Calculated properties

LiNbO3-type TiNiO$_3$ / r²SCAN+U / V/N: 10 A^3/atom [measured: TiNiO3 (R-3): volume = 10.11 Å³/atom (diffraction)]
LiNbO3-type TiMgO$_3$ (R3c, No. 161) / DFT (r2SCAN) / vib. free energy (50 K): 75 meV per atom / vib. free energy (100 K): 74 meV per atom / vib. free energy (200 K): 69 meV per atom / vib. free energy (298 K): 57 meV per atom / vib. free energy (600 K): -14 meV per atom / vib. free energy (1000 K): -162 meV per atom
SrAl2S2Se2 (Cccm), on the lattice of SrGa2S2Se2 / hybrid DFT (HSE06) / computed minimum vertical band gap: 4.318 eV
tetragonal SrGeN$_2$ (I$\bar{4}$2d, No. 122) / DFT (r2SCAN) / high-frequency dielectric constant ε$_∞$: 5.27 / lattice contribution to the permittivity ε$_{latt}$: 9.13 / refr. index: 2.30 / birefringence magnitude: 0.109 / electronic zero-frequency reflectivity R(0): 0.155 / clamped-ion polarisability: 8.04 Å³ per formula unit
tetragonal Ag$_8$Ni (I4/mmm, No. 139) / DFT (r2SCAN) / lowest zone-center optical phonon frequency (negative if imaginary): 82.42 cm^-1
Hf7SiO16 (P1) / DFT (r2SCAN) / C11: 275 GPa / C12: 154 GPa / C13: 117 GPa / C22: 230 GPa / C23: 96.5 GPa / C33: 356 GPa
tetragonal InGeS (P4/nmm, No. 129), using the YGeS cell parameters / DFT (r2SCAN) / electronic density of states near the Fermi level (within about 0.2 eV): 0.339 states/eV per atom
monoclinic Ga$_2$Pt$_8$Nb (C2/m, No. 12) / DFT (r2SCAN) / Pt–Ga nearest-neighbor distance: 2.54 Å / Nb–Pt nearest-neighbor distance: 2.71 Å
CsEuZnTe3 (Cmcm) / r²SCAN+rVV10 / DOS at E$_F$: 0.52 per eV per atom
Nb2O5 (P21/m) / r²SCAN+rVV10 / compression modulus: 57 GPa
Ta$_{0.222}$Cr$_{0.778}$Si$_2$ (P6$_2$22, No. 180), random alloy / DFT (r2SCAN) / enthalpy of mixing: 60.8 meV per atom / regular solution parameter Ω: 1.055 eV per shared site / total spin moment per atom: 0.05 μB per atom / ρ: 6.16 g/cc / (V − V$_{Vegard}$)/V$_{Vegard}$: 1.1 %
eta2-AlCu (C2/m), +2.25% biaxial strain in the (001) plane, other dimensions held / DFT (PBEsol) / electronic density of states near the Fermi level (within about 0.2 eV): 0.216 states/eV per atom / elastic strain energy: 11.40 meV per atom / average in-plane stress (tensile positive): 5.863 GPa
MoB-type WB / DFT (r2SCAN) / net magnetization: 0.0 μB per atom
cubic Cr$_2$GaSe$_4$ (Fd$\bar{3}$m, No. 227) / DFT (r2SCAN) / site-projected magnetic moment of Ga: 0.07 μB / site-projected magnetic moment of Cr: 3.20 μB / site-projected magnetic moment of Se: -0.08 μB
Y2Sc4Ge3O2 (I4/mmm), neutral O vacancy, 33-atom cell / DFT (PBEsol) / electronic density of states near the Fermi level (within about 0.4 eV): 0.571 states/eV per atom
monoclinic ordered CuBTe$_{0.5}$Se$_{1.5}$ (P2$_1$, No. 4) / hybrid DFT (HSE06) / net magnetization: 0.0 μB per atom